Calculated properties

formula, symmetry, functional, V/N [Å^3/atom], expt.
α-Ca, -, DFT (PBEsol), 40.6, "volume = 43.63 Å³/atom (299 K, diffraction)"
orthorhombic ThAu, Cmcm, DFT (r2SCAN), 26.4, -